{"compound": "TaP", "space_group": "I41md", "system": "+0.8% uniaxial strain along [110]", "method": "HSE06 hybrid DFT", "theoretical electronic band gap [eV]": 0.00, "lab value": "unstrained TaP (I41md): band gap = 0 eV (metallic, no gap)"}
{"compound": "BaCa₂₆O₅₄", "space_group": "I4/mmm", "method": "HSE06 hybrid DFT", "theoretical electronic band gap [eV]": 4.94}
{"compound": "Ba2Bi2O2S3", "space_group": "C2/m", "system": "-1.5% biaxial strain in the (100) plane", "method": "r2SCAN0", "theoretical electronic band gap [eV]": 3.15}
{"compound": "V5W7", "space_group": "C2/m", "method": "r2SCAN meta-GGA", "theoretical electronic band gap [eV]": 0.00}
{"compound": "ordered Mg₀.₅Zn₀.₅Se", "space_group": "Pmn2₁", "method": "HSE06 hybrid DFT", "theoretical electronic band gap [eV]": 3.01}
{"compound": "Al₃IrLa", "space_group": "I4mm", "method": "HSE06 hybrid DFT", "theoretical electronic band gap [eV]": 0.00}
{"compound": "ordered Cd₀.₄Hg₀.₆S₀.₂Te₀.₈", "space_group": "Cm", "system": "(010) facet, film 9.0 angstroms in thickness", "method": "HSE06 hybrid DFT", "theoretical electronic band gap [eV]": 1.70}
{"compound": "NbBS", "space_group": "P3̄m1", "method": "HSE06 hybrid DFT", "theoretical electronic band gap [eV]": 0.00}